Calculated properties

r2SCAN+U and HSE06 gives La2CoTi3O10 (space group I-4m2) a largest thickness-shear coupling k² of 0.0 %, a max. e31,f (clamped film) of 0.10 C m⁻² and an energy-harvesting figure of merit FOM_max of 0.04 GPa. HSE06 hybrid DFT gives rhombohedral caesium germanium bromide an ε_inf of 4.80, a refractive index of 2.19, a linear birefringence of 0.027, a R (below Eg) of 0.139 and an electronic polarizability of 23.2 Å³ per formula unit. DFT (PBEsol) predicts that SnP3 (space group R-3m) has an elastic tensor component C33 of 50.47 GPa, an elastic tensor component C44 of 31.38 GPa, a Hill-averaged Poisson ratio of 0.267, a polycrystalline longitudinal sound velocity of 4.532 km/s, a speed of sound (shear waves, polycrystal) of 2.554 km/s and an elastic Debye temperature θD of 310.2 K. r2SCAN meta-GGA predicts that Sr3RuO6 (space group R-3) has an avg. on-site spring constant k of Sr of 123 N/m, an avg. on-site spring constant k of Ru of 558 N/m and an avg. on-site spring constant k of O of 149 N/m. HSE06 hybrid DFT gives CaCuSi4O10 (space group P4/ncc) an ε_inf of 2.61, a refractive index of 1.61, a linear birefringence of 0.052, a R (below Eg) of 0.055 and an electronic polarizability of 16.8 Å³ per formula unit. In experiments on it, the refractive index is 1.636 (cuprorivaite, at 589 nm). r2SCAN meta-GGA predicts that K4CdPd3O8 (space group C2/m) has a formation enthalpy of -1.07 eV per atom. r2SCAN+rVV10 predicts that C12H14FeN2O2S2 (space group P-1) has an electron effective mass at 7° from the b axis of 5.4 m_0 and an electron effective mass at 5° from the normal to the bc plane of 7.2 m_0. r2SCAN meta-GGA predicts that BaSc4Si5O17 (space group P2_1/m) has a formation energy relative to the convex hull of 0.0 meV atom⁻¹, a cohesive energy of 6.74 eV per atom and a D_calc of 3.72 g cm⁻³. HSE06+D3 predicts that Br2ICl (space group C2/m) ((001) biaxial strain, ε = +3%) has a lattice constant a of 17.61 angstrom, a b of 7.371 angstrom, a cell length c of 4.957 angstrom, a D_calc of 3.496 g cm⁻³, an average nearest-neighbor distance of 2.507 angstrom and a minimum distance from Br to its nearest neighbors of 2.377 angstrom. HSE06 hybrid DFT gives NdCu3Fe4O12 (space group Im-3) an ε_inf of 7.64, a refractive index of 2.76, a linear birefringence of 0.000, a R (below Eg) of 0.220 and an electronic polarizability of 33.3 Å³ per formula unit. r2SCAN meta-GGA predicts that Mn4Pd5Cu (space group Pmmm) has a largest magnetic moment from the spin density integrated over an atomic sphere of 4.12 μB. r2SCAN meta-GGA predicts that SrCu2Zn (space group R-3m) has an interband ε2 at 3 eV of 4.2 and an interband ε2 at 5 eV of 3.7. HSE06 hybrid DFT predicts that a (110)-oriented Ti3Cu2 surface (space group I4/mmm) (8.7 Å thick film) has a computed band gap of 0.00 eV. r2SCAN meta-GGA gives lanthanum orthophosphate (space group Cmcm) (temperature: 300 K) a 50% thermal conductivity accumulation frequency at 100 nm grain size of 81 cm⁻¹ and a 90% thermal conductivity accumulation frequency at 100 nm grain size of 183 cm⁻¹. r2SCAN+U shifted to the HSE06 gap predicts that TlAg2CrF8 (space group P2/m) has a refractive index at 589 nm in a direction 43° from the a axis of 1.71, a RI at 589 nm (along b) of 1.84 and a n(589 nm) at 45° from c of 2.05. HSE06 hybrid DFT predicts that a (110)-oriented PdNi2Zn3 surface (space group P4/mmm) (3.9 Å thick film) (remark: doubtful: it includes the strain energy of another functional's geometry) has a surface energy γ of 1.46 J/m^2. r2SCAN meta-GGA predicts that Mo2Ga4Al3 (space group C2/m) has an interband ε2 at 0.5 eV of 16, an interband ε2 at 0.75 eV of 13, an interband ε2 at 1 eV of 23, an interband ε2 at 1.25 eV of 21, an interband ε2 at 1.5 eV of 16 and an interband ε2 at 2 eV of 16. r2SCAN meta-GGA predicts that rubidium lanthanum tantalate (space group P4/mmm) has a formation energy relative to the convex hull of 14 meV atom⁻¹, a cohesive energy of 6.88 eV per atom, a D_calc of 6.87 g cm⁻³ and a formation enthalpy with spin-orbit coupling of -3.202 eV per atom. HSE06 hybrid DFT predicts that Rb4HfS4 (space group I-42m) (at p = 4 GPa) has a computed min. direct gap of 4.065 eV. r2SCAN meta-GGA gives beta-trilithium arsenate (remark: without LO-TO splitting) a highest-frequency Γ mode without LO–TO splitting of 826 cm⁻¹. As measured, it has a highest zone-centre phonon of 870 cm⁻¹ (powder, infrared absorption). HSE06 hybrid DFT predicts that a Cl-on-O substitution in amorphous O0.6Y0.4 (averaged over sites) (remark: this method missed its lab check; a learned potential made the glass; only 2 of 6 sites gave a value) has a vertical (Franck–Condon) 0 → +1 transition level above the VBM of 3.40 eV and a vertical trap depth below the conduction band edge for q = 0 → +1 of 1.86 eV. r2SCAN meta-GGA gives Rb2TiSi6O15 (space group Cc) a largest linear electro-optic coefficient of 1.02 pm/V, a largest product of the cubed refractive index and the Pockels coefficient of 4.33 pm/V and a largest n³r divided by the dielectric constant along the field of 0.58 pm/V. r2SCAN+rVV10 gives zirconium tritelluride (space group Cmcm) a mean atomic volume of 30.0 Å3/atom. As measured, ZrTe3 (P21/m) has a volume of 28.95 Å³/atom (293 K, diffraction). r2SCAN meta-GGA predicts that EuZnB5O10 (space group P21/c) has a formation energy relative to the convex hull of 0.0 meV atom⁻¹, a cohesive energy of 6.33 eV per atom and a D_calc of 4.64 g cm⁻³. r2SCAN meta-GGA gives NaTi4Ta5C8Sb2 (space group R-3m) a D_calc of 9.42 g cm⁻³, a decomposition energy (negative if stable) of 51 meV atom⁻¹, a cohesive energy of 7.03 eV per atom and a total density of states (TDOS) at EF of 0.36 per eV per atom. r2SCAN+rVV10 gives amorphous Zn0.6In0.4O1.2 (remark: a learned potential made the glass) a material density of 6.16 g cm⁻³. r2SCAN+rVV10 predicts that amorphous Zn0.62Ga0.38O1.19 (remark: a learned potential made the glass; this method failed its lab check; its conductivities tend to be low) has a thermal conductivity at 300 K from Allen-Feldman theory of 0.795 W/m·K and a thermal diffusivity κ/(ρc) at 300 K of 0.300 mm²/s. r2SCAN meta-GGA gives Cr2Pd8Si (space group Immm) a ħω_p of 2.48 eV, an rms Fermi velocity ⟨v_F²⟩^(1/2) of 2.34 ×10⁵ m/s, an electrical resistivity times electron MFP of 21.2 ×10⁻¹⁶ Ω m², an ωp,min of 2.25 eV, a maximum plasma energy ħω_p of 2.88 eV and a product of bulk resistivity and mean free path (ρ0λ) along the optimal axis of 18.1 ×10⁻¹⁶ Ω m². r2SCAN+rVV10, without spin-orbit coupling, over all directions gives AsS3 (space group P321) a me* of 1.88 m_0. DFT (PBEsol) predicts that Mg2Cd2Se3Te (space group Pm) has a minimum optical phonon frequency ω_min at the Γ point (imaginary modes negative) of 29.83 cm⁻¹. r2SCAN shifted to the HSE06 gap predicts that LiPb2InO6 (space group R3) has a computed absorption onset energy minus bandgap of 0.27 eV, an absorption threshold for vertical transitions at α = 10 μm⁻¹ of 2.55 eV, a direct-transition absorption coefficient α(589 nm) of 2.5 per μm and a photovoltaic efficiency limit of a 0.5 μm film from direct optical transitions of 21.1 %. r2SCAN+rVV10 predicts that C6H4Cl2CuN2 (space group P2_1/c) has a B/G of 2.86, a speed of longitudinal sound waves of 3.27 km/s, a sound velocity vT (shear mode) of 1.60 km/s, an average elastic wave velocity vm of 1.80 km/s, a Debye temperature of 227 K and an amorphous limit of the lattice thermal conductivity of 0.65 W/m·K.